DFT results

AlB2-type CrB2 [P6/mmm] by r2SCAN meta-GGA => V(300 K) 7.93 A^3/atom, density ρ at T = 300 K 5.14 g/cm^3, B_static 223 GPa, modulus of hydrostatic compression at a temperature of 0 K 214 GPa, modulus of hydrostatic compression at a temperature of 300 K 212 GPa, Cp at 300 K 48.0 J/(mol K) [lab value: volume 7.82 Å³/atom (diffraction), density 5.22 g/cm³ (pycnometry), bulk modulus 228 GPa, heat capacity 52.5 J/(mol K)]
Ge3Si [P-4m2] by r2SCAN meta-GGA => V(300 K) 22.19 A^3/atom, density ρ at T = 300 K 4.60 g/cm^3, B_static 78 GPa, modulus of hydrostatic compression at a temperature of 0 K 77 GPa, modulus of hydrostatic compression at a temperature of 300 K 76 GPa, Cp at 300 K 89.2 J/(mol K)
LuNiO3 [P21/c] by r²SCAN+U => V(300 K) 10.41 A^3/atom, density ρ at T = 300 K 8.99 g/cm^3, B_static 201 GPa, modulus of hydrostatic compression at a temperature of 0 K 194 GPa, modulus of hydrostatic compression at a temperature of 300 K 191 GPa, Cp at 300 K 98.5 J/(mol K) [lab value: volume 10.31 Å³/atom (diffraction)]
WC-type NbN by r2SCAN meta-GGA => V(300 K) 10.94 A^3/atom, density ρ at T = 300 K 8.11 g/cm^3, B_static 330 GPa, modulus of hydrostatic compression at a temperature of 0 K 324 GPa, modulus of hydrostatic compression at a temperature of 300 K 321 GPa, Cp at 300 K 37.0 J/(mol K) [lab value: volume 10.44 Å³/atom (diffraction); NbN (hexagonal epsilon-NbN, P63/mmc): bulk modulus 373.3 GPa (ceramic, 300 K, ultrasonic interferometry); NbN (phase not stated): density 8470 kg/m³, heat capacity 38.99 J/(mol K) (298.15 K)]
cadmoselite (CdSe) by r²SCAN+rVV10 => V(300 K) 28.52 A^3/atom, density ρ at T = 300 K 5.57 g/cm^3, B_static 54 GPa, modulus of hydrostatic compression at a temperature of 0 K 53 GPa, modulus of hydrostatic compression at a temperature of 300 K 53 GPa, Cp at 300 K 48.2 J/(mol K) [lab value: volume 28.05 Å³/atom (diffraction), density 5.75 g/cm³ (300 K), bulk modulus 53 GPa, heat capacity 11.855 cal/(mol K) (298 K)]
ordered In0.5Ga0.5N [Pmc21] by r2SCAN meta-GGA => V(300 K) 13.45 A^3/atom, density ρ at T = 300 K 6.56 g/cm^3, B_static 165 GPa, modulus of hydrostatic compression at a temperature of 0 K 161 GPa, modulus of hydrostatic compression at a temperature of 300 K 160 GPa, Cp at 300 K 37.4 J/(mol K)
Zn2TeSe [P-4m2] by r²SCAN+rVV10 => V(300 K) 25.41 A^3/atom, density ρ at T = 300 K 5.51 g/cm^3, B_static 59 GPa, modulus of hydrostatic compression at a temperature of 0 K 58 GPa, modulus of hydrostatic compression at a temperature of 300 K 57 GPa, Cp at 300 K 96.0 J/(mol K)
BaZn2(BO3)2 [P212121] by r2SCAN meta-GGA => V(300 K) 12.78 A^3/atom, density ρ at T = 300 K 4.56 g/cm^3, B_static 74 GPa, modulus of hydrostatic compression at a temperature of 0 K 71 GPa, modulus of hydrostatic compression at a temperature of 300 K 69 GPa, Cp at 300 K 187 J/(mol K) [lab value: volume 12.63 Å³/atom (diffraction)]
alpha-MnS by r2SCAN meta-GGA => V(300 K) 17.51 A^3/atom, density ρ at T = 300 K 4.12 g/cm^3, B_static 84 GPa, modulus of hydrostatic compression at a temperature of 0 K 82 GPa, modulus of hydrostatic compression at a temperature of 300 K 80 GPa, Cp at 300 K 47.8 J/(mol K) [lab value: volume 17.82 Å³/atom (diffraction), density 3.99 g/cm³ (cubic, theoretical density), bulk modulus 72 GPa, heat capacity 50 J/(mol K) (298.15 K, evaluated table of thermochemical data)]
stannite Cu2CdGeSe4 [I-42m] by r2SCAN meta-GGA => V(300 K) 23.31 A^3/atom, density ρ at T = 300 K 5.59 g/cm^3, B_static 64 GPa, modulus of hydrostatic compression at a temperature of 0 K 63 GPa, modulus of hydrostatic compression at a temperature of 300 K 61 GPa, Cp at 300 K 192.0 J/(mol K) [lab value: density 5.707 g/cm³ (stannite, 300 K, X-ray)]
NbP [I41md] by r2SCAN meta-GGA => V(300 K) 16.07 A^3/atom, density ρ at T = 300 K 6.40 g/cm^3, B_static 193 GPa, modulus of hydrostatic compression at a temperature of 0 K 190 GPa, modulus of hydrostatic compression at a temperature of 300 K 189 GPa, Cp at 300 K 43.4 J/(mol K) [lab value: density 6.5 g/cm³ (tetragonal, 298 K), bulk modulus 207 GPa (synchrotron XRD in a diamond anvil cell)]